Calculated properties

| compound | space group | case | expt. | method | result |
|---|---|---|---|---|---|
| D022 tantalum trialuminide | - | (001) biaxial strain, ε∥ = +2%, ε⊥ = 0 | - | DFT (PBEsol) | min. optical phonon freq. at Γ (imag. as negative) 156.1 1/cm |
| Rh₂LaSi₂N | I4/mmm | - | - | SevenNet-l3i5 (machine-learned potential) | min. optical phonon freq. at Γ (imag. as negative) -140.2 1/cm |
| B2 rhodium aluminide | Pm-3m | (111) biaxial strain, ε∥ = +2%, ε⊥ = 0 | - | HSE06 hybrid DFT | min. optical phonon freq. at Γ (imag. as negative) 248.5 1/cm |
| ordered CaS₀.₅Te₀.₅ | P4/mmm | - | - | PET-OMAD-S+D3(BJ) (machine-learned potential) | min. optical phonon freq. at Γ (imag. as negative) 70.06 1/cm |
| Al₃Ag | Pmmm | using the NiAl₃ cell parameters | - | PET-OMAD-S (machine-learned potential) | min. optical phonon freq. at Γ (imag. as negative) 153.2 1/cm |
| Cd3Zn2Se4Te | Cm | at 2 GPa | - | r2SCAN meta-GGA | min. optical phonon freq. at Γ (imag. as negative) 33.99 1/cm |
| Hg₂SnMgS₄ | I-42m | - | - | r2SCAN meta-GGA | min. optical phonon freq. at Γ (imag. as negative) 17.97 1/cm |
| GaCo₂Ti₃ | P4/mmm | - | - | DFT (PBEsol) | min. optical phonon freq. at Γ (imag. as negative) 89.77 1/cm |
| chalcostibite CuSbS2 | Pnma | at 4 GPa | CuSbS2 (Pnma) at ambient pressure: thermal conductivity 1.5 W/(m K) (300 K) | DFT (PBEsol) | min. optical phonon freq. at Γ (imag. as negative) 26.59 1/cm; directionally averaged lattice thermal conductivity κL at room temperature 3.868 W/m-K; isotropic average of the lattice thermal conductivity tensor at room temperature in the absence of isotopic disorder 3.885 W/m-K |
| Al₃CuTiPt | Pmm2 | - | - | PET-OMAD-S (machine-learned potential) | min. optical phonon freq. at Γ (imag. as negative) 122.3 1/cm |
| ZrTiSe4 | P2/m | - | - | rVV10 | min. optical phonon freq. at Γ (imag. as negative) -73.28 1/cm |
| B1 titanium(IV) carbide | - | uniaxial [111] strain of +1% | - | r2SCAN meta-GGA | min. optical phonon freq. at Γ (imag. as negative) 502.4 1/cm |